DFT results

Q: What does r2SCAN+rVV10 give for Ce2CaI6 (C2/m)?
A: The minimum Ca–I interatomic distance is 3.11 angstrom and the minimum Ce–I interatomic distance is 3.22 angstrom.

Q: What does r²SCAN give for TiTmO3Cl (C2/m)?
A: The per-atom electron population of the occupied Cl(3p) states is 5.4 and the VBM-referenced center of mass of the occupied Cl 3p partial DOS is -1.57 eV.

Q: What does r²SCAN give for a Sn2ZnBeAs4(110) slab (I-42m) (terminated by half a layer of As, with 2 Sn beneath, from the bulk band edges)?
A: The E_vac − E_VBM is 4.8 eV.

Q: What does MACE-MPA-0 (machine-learned potential) give for Ge7Sn (P-43m)?
A: The Vickers hardness (empirical model) is 4.922 GPa, the longitudinal sound velocity vl (polycrystalline) is 4.527 km s⁻¹, the transverse elastic wave velocity in the polycrystal is 2.486 km s⁻¹ and the θD from the mean sound velocity is 283.4 K.

Task: estimate the r2SCAN+U result for RhNiSr2O6 (P2_1/c).
Answer: effective mass of electrons 3.40 mₑ

Task: estimate the HSE06 result for the O_N-O_N associate in boron nitride (BN) (F-43m).
Answer: ε(0/2+) − Ev 4.01 eV and Ec − ε(0/2+) 1.78 eV

Task: estimate the r²SCAN result for Sr2Ni3P4 (P-4m2) (on the lattice of Ca2Ni3P4).
Answer: room-temperature resistivity 24 μΩ·cm

Task: estimate the r²SCAN result for In3Zr7 (C2/m).
Answer: formation energy per atom -0.3 eV/atom

Task: estimate the r²SCAN result for PtY4PSe2 (P2/m).
Answer: colour parameter L* 55, color coordinate a* -3, yellowness (b*) -14 and chroma C* 14

Q: What does r²SCAN give for PdMg3Y (P2_1/m)?
A: The unscreened plasma frequency is 3.81 eV, the Fermi velocity vF (rms) is 5.25 ×10⁵ m/s, the electrical resistivity times electron MFP is 19.2 ×10⁻¹⁶ Ω m², the smallest intraband plasma frequency is 3.53 eV, the ωp,max is 4.28 eV and the resistivity–mean free path product along the best axis is 15.8 ×10⁻¹⁶ Ω m².

Q: What does r2SCAN+U give for GaAu2NiO4 (P-3m1) (remark: metallic, and in good metals electrons carry most of the heat)?
A: The K/μ is 3.05, the longitudinal sound velocity is 4.94 km s⁻¹, the shear sound velocity is 2.36 km s⁻¹, the average speed of sound is 2.66 km s⁻¹, the TD is 347 K and the κL,min is 1.0 W/m·K.

Q: What does r2SCAN+rVV10 give for NbRbCsI6 (C2)?
A: The convex hull distance ΔE_hull is 111 meV atom⁻¹, the cohesive energy per atom is 2.92 eV/atom, the density is 4.15 g/cm³ and the formation enthalpy with spin-orbit coupling is -1.013 eV/atom.

Q: What does r²SCAN give for Pd2Mg3Ba2 (C2/m)?
A: The Ba-site Vzz is -9.58 ×10²¹ V/m², the Ba quadrupolar asymmetry parameter ηQ is 0.42, the size of the Ba NMR quadrupolar coupling CQ is 54.7 MHz, the frequency of the uppermost Ba NQR line is 28.1 MHz, the Pd-site Vzz is 7.37 ×10²¹ V/m² and the Pd quadrupolar asymmetry parameter ηQ is 0.87.

Q: What does PET-OMat-S (machine-learned potential) give for Mo4GaTe4Se4 (F-43m)?
A: The average volume per atom is 24 Å³/atom.
In the lab, Mo4GaTe4Se4 (F-43m) shows a volume of 23.03 Å³/atom (diffraction).

Q: What does r2SCAN+U give for cupric oxide (CuO) (Pbcm)?
A: The max. atomic moment is 0.64 Bohr magnetons, the volume magnetization μ0M is 0.00 T and the magnetic energy difference ΔE = E_other − EFM (lowest-energy other order) is -59 meV per magnetic atom.
Experimentally, CuO (C2/c) has an ordered moment of 0.65 μB (for Cu).

Task: estimate the r²SCAN result for FeRaN3 (Cmcm).
Answer: effective mass of electrons 1.10 mₑ